DFT results

1. Ga3AlPAs3 (space group Amm2), +1.5% biaxial strain in the (001) plane: PBEsol+D3(BJ) calculated smallest direct gap 0.842 eV
2. Zr3SeS5 (space group R3), -1% biaxial strain in the (0001) plane: DD-RSH-CAM calculated smallest direct gap 2.236 eV
3. SrLa2SnO6 (space group R-3), -4.5% uniaxial strain along [11-20], other dimensions held: DD-RSH-CAM calculated smallest direct gap 7.484 eV
4. alpha-germanium(II) telluride (space group R3m): r2SCAN calculated smallest direct gap 0.839 eV
5. C$_{2}$H$_{6}$Zn (space group P2$_{1}$/c), P = 2 GPa: HSE12 calculated smallest direct gap 6.038 eV
6. HgBeS$_{2}$ (space group R3m): HSE06@PBE calculated smallest direct gap 1.873 eV
7. BaCaBeSb$_{2}$ (space group Cmc2$_{1}$), P = 1 GPa: r2SCANh+SOC calculated smallest direct gap 0.887 eV
8. C10H18Br2N4S2Sn (space group P-1), at 2 GPa: DD-PBE0 calculated smallest direct gap 5.526 eV
9. Al$_{2}$InAs$_{3}$ (space group Cmc2$_{1}$), -0.75% strain applied along the [001] axis: TASK calculated smallest direct gap 2.412 eV
10. C$_{4}$Cl$_{3}$CoO$_{4}$Sn (space group R3): r2SCAN+D3(BJ) calculated smallest direct gap 3.188 eV
11. BeCdGe$_{2}$P$_{4}$ (space group I-4): PBEsol calculated smallest direct gap 1.145 eV
12. CaAg$_{2}$S$_{2}$ (space group I4/mmm): MS1 calculated smallest direct gap 1.286 eV
13. calcium ferrite-type strontium indium oxide, -1.6% isotropic strain within the (001) plane: PBE0 calculated smallest direct gap 4.387 eV [lab value: unstrained SrIn2O4 (orthorhombic, Pnma): band gap 3.67 eV (powder, diffuse reflectance)]
14. zinc tantalate (space group C2), +2.4% isotropic strain within the (001) plane: HSE06 calculated smallest direct gap 5.498 eV [lab value: unstrained ZnTa2O6 (Pbcn): band gap 4.36 eV]
15. Sr$_{2}$CaTe$_{3}$ (space group P-3m1): PBEsol calculated smallest direct gap 2.319 eV
16. Ba$_{2}$Sr$_{2}$AsSbBr$_{2}$ (space group P2/m): HSE06 calculated smallest direct gap 1.582 eV
17. NbS$_{2}$IBr (space group P-1): v2-sregTM calculated smallest direct gap 1.501 eV
18. Ru$_{3}$As$_{7}$P$_{5}$ (space group P1), +2% strain applied along the [010] axis: TASK calculated smallest direct gap 1.369 eV
19. α-Zr$_{2}$N$_{2}$S, -1.6% strain applied along the [0001] axis: M06-2X calculated smallest direct gap 5.218 eV
20. C$_{2}$H$_{8}$CdI$_{2}$N$_{4}$Se$_{2}$ (space group P2$_{1}$/c): DD-RSH-CAM calculated smallest direct gap 5.279 eV
21. Li2SnGeTe4 (space group Fmm2): r2SCAN (remark: doubtful: the gap is so narrow that the bands may be crossed or inverted) calculated smallest direct gap 0.566 eV
22. Cd2YAsO6 (space group R3): QSGW calculated smallest direct gap 4.540 eV
23. potassium lanthanum sulfide (space group R-3m), uniaxial [1-100] strain of +3%, laterally clamped: PBEsol calculated smallest direct gap 2.810 eV
24. BaTaNO$_{2}$ (space group P4mm): DD-r2SCANH calculated smallest direct gap 3.176 eV